KO7Si2U (space group P4/mbm); r²SCAN+U; bulk modulus B: 112 GPa
Ni2Si2Y (space group I4/mmm); r2SCAN; bulk modulus B: 146 GPa
ZrCo3B2 (space group R-3m); r2SCAN; bulk modulus B: 262 GPa
2H-molybdenum diselenide; r²SCAN+rVV10; bulk modulus B: 50 GPa; vs experimental value: bulk modulus 45.7 GPa (2H, high-pressure X-ray diffraction)
ordered Nb2.5Ta0.5W2 (space group P4/mmm); r2SCAN; bulk modulus B: 227 GPa
AlNb3(AsO4)6 (space group R3); r2SCAN; bulk modulus B: 39 GPa
Ru2ScSi (space group Fm-3m); r2SCAN; bulk modulus B: 212 GPa
Cu4Sc5Zr (space group P4/mmm); r2SCAN; bulk modulus B: 87 GPa
RhPd3Si4 (space group Pm); r2SCAN; bulk modulus B: 176 GPa
trirutile O6Ta2V; r2SCAN; bulk modulus B: 209 GPa
Mn4RhIr (space group P4/mmm); r2SCAN; bulk modulus B: 142 GPa
Zr2TiNbSi4 (space group Pm); MACE-MPA-0 (machine-learned potential); bulk modulus B: 160 GPa